DFT results

CaAg₂S₂ (space group #164) | PET-MAD-S 1.6 (machine-learned potential) (remark: without LO-TO splitting) | top zone-centre optical mode 246 cm⁻¹
ZnInCd3 (space group Cm) | PET-OMAD-S (machine-learned potential) (remark: without LO-TO splitting) | top zone-centre optical mode 188 cm⁻¹
InCr2F6 (space group C2) | r2SCAN+U (remark: without LO-TO splitting) | top zone-centre optical mode 522 cm⁻¹
TiTaO₄ (space group #14) | r2SCAN+U (remark: without LO-TO splitting) | top zone-centre optical mode 863 cm⁻¹
SrPtZn (space group #194), constrained to the BaPtZn lattice | HSE06 (remark: without LO-TO splitting) | top zone-centre optical mode 165 cm⁻¹
Y₂PtTe (space group #166) | PBEsol (remark: without LO-TO splitting) | top zone-centre optical mode 171 cm⁻¹
ZrNb₃MoN₅ (space group #44) | PET-OMat-S (machine-learned potential) (remark: without LO-TO splitting) | top zone-centre optical mode 594 cm⁻¹
ordered LaAl₀.₅Ga₀.₅ (space group #38) | r2SCAN (remark: without LO-TO splitting) | top zone-centre optical mode 272 cm⁻¹
FeIrRhGe (space group #216) | r2SCAN (remark: doubtful; without LO-TO splitting) | top zone-centre optical mode 221 cm⁻¹
AcCuTeO6 (space group P312) | MACE-MPA-0 (machine-learned potential) (remark: without LO-TO splitting) | top zone-centre optical mode 646 cm⁻¹
ordered ZnS₀.₈Se₀.₂ (space group #160) | MACE-MPA-0 (machine-learned potential) (remark: without LO-TO splitting) | top zone-centre optical mode 312 cm⁻¹
Cd2HgMgSe4 (space group Pmm2) | HSE06 (remark: without LO-TO splitting) | top zone-centre optical mode 281 cm⁻¹
KVOBr₃Cl (space group #1), -0.75% isotropic strain within the (001) plane | PBEsol (remark: without LO-TO splitting) | top zone-centre optical mode 944 cm⁻¹
Pb₆SnSe₇ (space group #166) | r2SCAN (remark: without LO-TO splitting) | top zone-centre optical mode 154 cm⁻¹
SrMg₂Pb₂ (space group #139) | PET-MAD-S 1.6 (machine-learned potential) (remark: without LO-TO splitting) | top zone-centre optical mode 279 cm⁻¹
KZn(CO₃)F (space group #188) | r2SCAN (remark: without LO-TO splitting) | top zone-centre optical mode 1451 cm⁻¹
HfPtS₄ (space group #164), +2% isotropic strain within the (0001) plane | r2SCAN+D3(BJ) (remark: without LO-TO splitting) | top zone-centre optical mode 333 cm⁻¹
Al5As3Sb2 (space group I-4m2) | r2SCAN (remark: without LO-TO splitting) | top zone-centre optical mode 370 cm⁻¹
VAl₅ (space group #182) | PBEsol (remark: without LO-TO splitting) | top zone-centre optical mode 411 cm⁻¹
BiSbGeO₅ (space group #8), uniaxial strain ∥ [001]: +0.8% | r2SCAN (remark: without LO-TO splitting) | top zone-centre optical mode 896 cm⁻¹
ordered Sn₀.₂₅Ge₀.₁₂₅Si₀.₆₂₅ (space group #156), +1.6% isotropic strain within the (0001) plane | r2SCAN (remark: without LO-TO splitting) | top zone-centre optical mode 457 cm⁻¹
CuCrSbO6 (space group P42nm) | r2SCAN+U (remark: without LO-TO splitting) | top zone-centre optical mode 773 cm⁻¹
NaPO₃ (space group #2) | r2SCAN (remark: without LO-TO splitting) | top zone-centre optical mode 1293 cm⁻¹
SrTeSe₂ (space group #31) | r2SCAN+rVV10 (remark: without LO-TO splitting) | top zone-centre optical mode 204 cm⁻¹
In₅NAs₃Sb (space group #160), P = 2 GPa | r2SCAN (remark: without LO-TO splitting) | top zone-centre optical mode 519 cm⁻¹
double perovskite Cs₂AgScBr₆ | r2SCAN (remark: without LO-TO splitting) | top zone-centre optical mode 228 cm⁻¹
Ta₂Nb₃Mn (space group #166) | r2SCAN (remark: without LO-TO splitting) | top zone-centre optical mode 360 cm⁻¹
monoclinic Y₂O₃, uniaxial strain ∥ [100]: +1.5% | SevenNet-0+D3(BJ) (machine-learned potential) (remark: without LO-TO splitting) | top zone-centre optical mode 592 cm⁻¹; vs expt.: unstrained Y2O3 (Ia-3): highest zone-centre phonon = 592 cm⁻¹ (powder, Raman)
LiHSe (space group #40) | HSE06 (remark: without LO-TO splitting) | top zone-centre optical mode 2404 cm⁻¹
ω-Ti, uniaxial [0001] strain of +1.5%, laterally clamped | LDA (remark: without LO-TO splitting) | top zone-centre optical mode 214 cm⁻¹
Tl₂HgGeTe₄ (space group #121) | r2SCAN+rVV10 (remark: without LO-TO splitting) | top zone-centre optical mode 216 cm⁻¹
Bi3FeO6 (space group Cmc21) | r2SCAN+U (remark: has imaginary modes; without LO-TO splitting) | top zone-centre optical mode 618 cm⁻¹